{"formula": "U2O2Cl5", "sg": "Cmmm", "xc": "GGA-PBEsol", "cell parameter a [Å]": 8.301, "lattice constant b [Å]": 13.67, "c-axis length [Å]": 4.095, "volumetric mass density [g/cm³]": 4.898, "mean nearest-neighbour (NN) spacing [Å]": 2.416, "observed": "a = 8.431, b = 13.663, c = 4.106 Å (X-ray diffraction, on the paper's own axes)"}